Simulation summary

- LiAu3 [Pm-3m]: PET-OMAD-S (machine-learned potential) lowest optical phonon at the zone centre (negative if imaginary) 90.77 cm⁻¹, mean linear thermal expansion coefficient at 300 K 15.38 10⁻⁶/K, mean Grüneisen parameter at 300 K 2.229, heat capacity at constant pressure at 300 K 97.08 J/(mol K), entropy at 298.15 K 154.44 J/(mol K)
- BaAu4Ge12 [Im-3]: a learned potential, quasi-harmonic to first order, at constant pressure, on a structure that the potential relaxed and DFT didn't heat capacity at constant pressure at 300 K by a learned potential 410 J/(mol K)
- half-Heusler magnesium silver antimonide (MgAgSb): GGA-PBEsol lowest optical phonon at the zone centre (negative if imaginary) 137.7 cm⁻¹, mean linear thermal expansion coefficient at 300 K 16.17 10⁻⁶/K, mean Grüneisen parameter at 300 K 1.844, heat capacity at constant pressure at 300 K 74.28 J/(mol K), entropy at 298.15 K 118.89 J/(mol K); vs measured: linear thermal expansion coefficient 21 10⁻⁶/K (300 to 693 K, high-temperature powder X-ray diffraction)
- HAlO2 [Pmn21]: PET-OMAD-S (machine-learned potential) lowest optical phonon at the zone centre (negative if imaginary) 275.7 cm⁻¹, mean linear thermal expansion coefficient at 300 K 7.341 10⁻⁶/K, mean Grüneisen parameter at 300 K 1.263, heat capacity at constant pressure at 300 K 51.84 J/(mol K), entropy at 298.15 K 33.132 J/(mol K); vs measured: Al2O3(H2O) (diaspore, Pnma): heat capacity 25.22 cal/(mol K) (298 K); HAlO2 (Pnma): linear thermal expansion coefficient 7.7 10⁻⁶/K (along b, 300 K, XRD by Sugiura et al.), standard entropy 35.3 J/(mol K) (at 298 K)
- Rh [Fm-3m]: PET-OMAD-S (machine-learned potential) mean linear thermal expansion coefficient at 300 K 8.406 10⁻⁶/K, mean Grüneisen parameter at 300 K 2.405, heat capacity at constant pressure at 300 K 23.82 J/(mol K), entropy at 298.15 K 29.73 J/(mol K); vs measured: linear thermal expansion coefficient 8.5 10⁻⁶/K (fcc, 293 to 373 K), Grüneisen parameter 2.26, heat capacity 25.4 J/(mol K) (283 to 373 K, mean over the range), standard entropy 31.8 J/(mol K) (fcc, 298 K)
- CsPaSe<sub>3</sub> [Pm-3m]: PBEsol, quasi-harmonic to first order, at constant pressure, with the electrons' part, if any heat capacity at constant pressure at 300 K by PBEsol 122.0 J/(mol K)
- SnSi2 [P3m1]: PET-OMAD-S (machine-learned potential) lowest optical phonon at the zone centre (negative if imaginary) 45.13 cm⁻¹, mean linear thermal expansion coefficient at 300 K 3.168 10⁻⁶/K, thermal expansion coefficient across the c axis at 300 K 3.422 10⁻⁶/K, thermal expansion coefficient along the c axis at 300 K 2.661 10⁻⁶/K, mean Grüneisen parameter at 300 K 0.416, heat capacity at constant pressure at 300 K 65.55 J/(mol K)
- Tl2Bi2Te3Se [Cm]: PET-OMAD-S (machine-learned potential) mean linear thermal expansion coefficient at 300 K 20.69 10⁻⁶/K, mean Grüneisen parameter at 300 K 1.543, heat capacity at constant pressure at 300 K 202.96 J/(mol K), entropy at 298.15 K 439.60 J/(mol K)